| Element | Electron affinity (eV) |
|---|---|
| tin | 1.11 |
| antimony | 1.05 |
| tellurium | 1.97 |
| iodine | 3.06 |
| xenon | unbound |
| cesium | 0.47 |